| Formula | Space group | System | Functional | Remark | Highest phonon wavenumber at q = 0 (without LO–TO splitting) [1/cm] | measured |
|---|---|---|---|---|---|---|
| ScIrGa2 intermetallic | Cmcm | - | PET-OMat-S (machine-learned potential) | without LO-TO splitting | 222 | - |
| yttrium lutetium boride Y3LuB4 | Cm | ε_biax = +1.6% in the (001) plane | DFT-r2SCAN | without LO-TO splitting | 881 | - |
| Lu2Ti2O7 (lutetium titanate) | P21 | - | DFT-r2SCAN | without LO-TO splitting | 821 | - |
| lanthanum silver telluride LaAgTe2 | P21/c | - | r²SCAN+rVV10 | without LO-TO splitting | 148 | - |
| MgSiO3 | R32 | - | PET-OMAD-S (machine-learned potential) | without LO-TO splitting | 815 | MgSiO3 (R-3): highest zone-centre phonon = 802 cm⁻¹ (powder, 293 K, Raman spectroscopy) |
| SiO2 (silicon dioxide) | I-43m | - | DFT-r2SCAN | without LO-TO splitting | 1209 | SiO2 (P42/mnm): highest zone-centre phonon = 966.2 cm⁻¹ (Raman) |
| hafnium titanium tantalum nitride Hf2TiTaN | P4/mmm | - | DFT-r2SCAN | without LO-TO splitting | 569 | - |
| magnesium copper aluminum selenide Mg2CuAlSe4 | I-42m | - | PBEsol+D3 | without LO-TO splitting | 361 | - |
| In3Al2As2Sb3 | R3m | - | PET-OMAD-S (machine-learned potential) | without LO-TO splitting | 316 | - |
| ScZrRuPt intermetallic | F-43m | under biaxial strain of +2% in the (001) plane, other dimensions fixed | DFT-PBEsol | without LO-TO splitting | 240 | - |
| potassium indium iodide K3InI4 | I4/mmm | - | DFT-PBEsol | without LO-TO splitting | 112 | - |
| MoNi | Pmma | on the lattice of MoIr | DFT-r2SCAN | without LO-TO splitting | 176 | - |
| InGa3P3Sb | P3m1 | at the lattice parameters of InGa3As3Sb | DFT-r2SCAN | without LO-TO splitting | 327 | - |
| pyrochlore lanthanum hafnium oxide | Fd-3m | - | r²SCAN+D3 | without LO-TO splitting | 762 | highest zone-centre phonon = 755 cm⁻¹ (pyrochlore, powder, highest Raman-active mode, F2g, Raman spectroscopy) |
| Mg3Pd2Cu intermetallic | P4/mmm | - | PET-OMAD-S (machine-learned potential) | without LO-TO splitting | 283 | - |
| sodium silver iodide Na4AgI5 | Immm | - | DFT-PBEsol | without LO-TO splitting | 165 | - |
| OsOCl2 | Immm | - | HSE06+D3(BJ) | without LO-TO splitting | 900 | - |
| titanium iron germanide TiFe6Ge6 | P6/mmm | - | DFT-r2SCAN | without LO-TO splitting | 340 | - |
| Rb2ScCl5 | P4/mmm | - | DFT-r2SCAN | without LO-TO splitting | 317 | - |
| Ti2W3 intermetallic | R-3m | - | EAM (force field) | without LO-TO splitting | 295 | - |
| MnFeZn4 intermetallic | P4/mmm | under uniaxial strain of +1.6% in the [100] direction, other dimensions fixed | DFT-r2SCAN | without LO-TO splitting | 232 | - |
| CuTl5 | P4/mmm | - | DFT-PBEsol | without LO-TO splitting | 95 | - |
| Cu2ZnSiSSe3 | Cm | ε_biax = -0.8% in the (001) plane | DFT-r2SCAN | without LO-TO splitting | 459 | - |
| lutetium nickel fluoride LuNiF6 | R-3 | - | PET-OMat-S (machine-learned potential) | without LO-TO splitting | 643 | - |